First-principles data

zinc blende ZnSe in F-43m, -1% (111) biaxial strain | PBE | mean atomic volume 23.3 A^3/atom; vs observed: unstrained ZnSe (F-43m): volume = 22.55 Å³/atom (diffraction)
zinc blende tin monocarbide | PET-OMAD-S (machine-learned potential) | mean atomic volume 15.9 A^3/atom
LiGe₂P₃ in Imm2 | HSE06+D3 | mean atomic volume 19.4 A^3/atom
HfRuN in P3m1 | PW91 | mean atomic volume 13.6 A^3/atom
Sr2TlGa in Fm-3m | r2SCAN | mean atomic volume 31.4 A^3/atom
BaSn₂OF₄ in I4/mmm | r2SCAN+rVV10 | mean atomic volume 17.1 A^3/atom
diamond (carbon), at p = 4 GPa | PBE | mean atomic volume 5.6 A^3/atom; vs observed: C (Fd-3m) at ambient pressure: volume = 5.67 Å³/atom (283 K, diffraction)
K₂Zn(CO₃)₂ in C2/m | r2SCAN | mean atomic volume 12.0 A^3/atom
KTi₄CO₄ in R-3m | r2SCAN | mean atomic volume 11.0 A^3/atom
YSc3(BO3)4 in R32 | r2SCAN | mean atomic volume 10.8 A^3/atom
zinc telluride (ZnTe) in F-43m, at p = 0.5 GPa | LAK | mean atomic volume 29.8 A^3/atom; vs observed: ZnTe (F-43m) at ambient pressure: volume = 28.22 Å³/atom (diffraction)
MgWC2 in R-3m | r2SCAN | mean atomic volume 10.8 A^3/atom
zinc blende boron monoarsenide, +3% (001) biaxial strain | PBEsol | mean atomic volume 14.3 A^3/atom; vs observed: unstrained BAs (F-43m): volume = 13.63 Å³/atom (diffraction)
fluorite-type NbH2 in Fm-3m, -2.4% uniaxial strain along [001] | PBEsol | mean atomic volume 7.6 A^3/atom; vs observed: unstrained NbH2 (Fm-3m): volume = 7.92 Å³/atom (diffraction)
K₃CuMo₂O₈ in C2/c | r2SCAN | mean atomic volume 16.7 A^3/atom
LiMgIn in P3m1 | r2SCAN | mean atomic volume 20.7 A^3/atom
LaRu₂As₂ in I4/mmm | r2SCAN+rVV10 | mean atomic volume 18.8 A^3/atom
NaBPO₄F in Cc | r2SCAN | mean atomic volume 11.9 A^3/atom
SrPb₃Se₄ in Pm-3m | PBEsol | mean atomic volume 28.8 A^3/atom
NaAl₂I₇ in Fdd2 | PBE | mean atomic volume 74.0 A^3/atom
SmZnSi in P63/mmc | r2SCAN | mean atomic volume 20.5 A^3/atom
La₅Sn₃ in I4/mcm | r2SCAN | mean atomic volume 33.4 A^3/atom
2H-LiNbS₂, -3.6% uniaxial strain parallel to [11-20] | PBEsol | mean atomic volume 15.1 A^3/atom; vs observed: unstrained LiNbS2 (P63/mmc): volume = 15.49 Å³/atom (diffraction)
delta-AuSn in P6₃/mmc, at p = 6 GPa | PBE+D3(BJ) | mean atomic volume 21.8 A^3/atom; vs observed: AuSn (P63/mmc) at ambient pressure: volume = 22.35 Å³/atom (diffraction)